1. tetragonal In$_{4}$P$_{3}$Bi (space group I$\bar{4}$2m): PET-OMAD-S (machine-learned potential) VRH shear modulus G 25.05 GPa, modulus of elasticity (Hill average) 64.91 GPa, elastic modulus C$_{11}$ 74.24 GPa, elastic modulus C$_{12}$ 42.57 GPa, elastic modulus C$_{13}$ 41.93 GPa, elastic modulus C$_{33}$ 74.49 GPa
2. Li8Se3S (space group Pm-3m): DFT (PBE) VRH shear modulus G 27.61 GPa, modulus of elasticity (Hill average) 65.75 GPa, highest Γ-point phonon frequency of the simulation cell 468.9 1/cm, excess enthalpy over a mechanical mixture of Fm$\bar{3}$m Li$_{2}$S and Fm$\bar{3}$m Li$_{2}$Se 4.845 meV/atom, Poisson's ratio from the Hill-averaged bulk and shear moduli 0.191, aggregate compressional wave velocity V$_{P}$ 5.300 km s⁻¹
3. c-boron monoarsenide: PET-MAD-S 1.6 (machine-learned potential) VRH shear modulus G 119.6 GPa, modulus of elasticity (Hill average) 274.2 GPa, elastic modulus C$_{11}$ 251.7 GPa, elastic modulus C$_{12}$ 67.85 GPa, elastic modulus C$_{44}$ 142.7 GPa, Poisson's ratio from the Hill-averaged bulk and shear moduli 0.146; vs experimental value: shear modulus = 128 GPa (zinc blende, single crystal, from measured elastic constants), Young's modulus = 388 GPa (cubic, single crystal), C11 = 291 GPa (single crystal, 295 K, picosecond interferometry), C12 = 76 GPa (single crystal, 295 K, picosecond interferometry), C44 = 173 GPa (single crystal, 295 K, picosecond interferometry), Poisson's ratio = 0.22 (cubic)
4. scheelite-type SrMoO4 (space group I41/a): DFT (PBEsol) VRH shear modulus G 33.68 GPa, modulus of elasticity (Hill average) 87.43 GPa, elastic modulus C$_{11}$ 120.2 GPa, elastic modulus C$_{12}$ 62.00 GPa, elastic modulus C$_{13}$ 46.10 GPa, elastic modulus C$_{33}$ 104.4 GPa; vs experimental value: shear modulus = 33 GPa, Young's modulus = 87 GPa, C11 = 115.4 GPa (tetragonal), C12 = 62 GPa (ultrasound velocities), C13 = 44.4 GPa (tetragonal), C33 = 104.2 GPa (tetragonal)
5. L12 LuAl$_{3}$: PET-OMat-S (machine-learned potential) VRH shear modulus G 62.57 GPa, modulus of elasticity (Hill average) 148.5 GPa, elastic modulus C$_{11}$ 162.4 GPa, elastic modulus C$_{12}$ 37.35 GPa, elastic modulus C$_{44}$ 62.59 GPa, Poisson's ratio from the Hill-averaged bulk and shear moduli 0.187
6. rock-salt rubidium chloride, at 1 GPa: DFT (PBEsol) VRH shear modulus G 9.08 GPa, modulus of elasticity (Hill average) 23.90 GPa, elastic modulus C$_{11}$ 51.56 GPa, elastic modulus C$_{12}$ 6.61 GPa, elastic modulus C$_{44}$ 4.43 GPa; vs experimental value: RbCl (Fm-3m) at ambient pressure: shear modulus = 7.4 GPa (polycrystal, 298 K), Young's modulus = 19 GPa (polycrystal, 298 K), C12 = 6.2 GPa (single crystal, 300 K); RbCl (cubic, Fm-3m) at ambient pressure: C11 = 36.1 GPa (298 K); RbCl (rock salt, Fm-3m) at ambient pressure: C44 = 4.7 GPa (single crystal)
7. α-cristobalite SiO2 (space group P41212): DFT (PBEsol) VRH shear modulus G 39.76 GPa, modulus of elasticity (Hill average) 61.28 GPa, elastic modulus C$_{11}$ 52.38 GPa, elastic modulus C$_{12}$ 3.07 GPa, elastic modulus C$_{13}$ -7.09 GPa; vs experimental value: shear modulus = 39.1 GPa (single crystal, Brillouin scattering), Young's modulus = 65.2 GPa (low cristobalite), C11 = 59.4 GPa (single crystal, Brillouin scattering), C12 = 3.8 GPa (Brillouin scattering), C13 = -4.4 GPa (Brillouin scattering)
8. tetragonal TiCuAl$_{4}$ (space group I4/mmm): PET-OMAD-S (machine-learned potential) VRH shear modulus G 37.31 GPa, modulus of elasticity (Hill average) 97.03 GPa, Poisson's ratio from the Hill-averaged bulk and shear moduli 0.300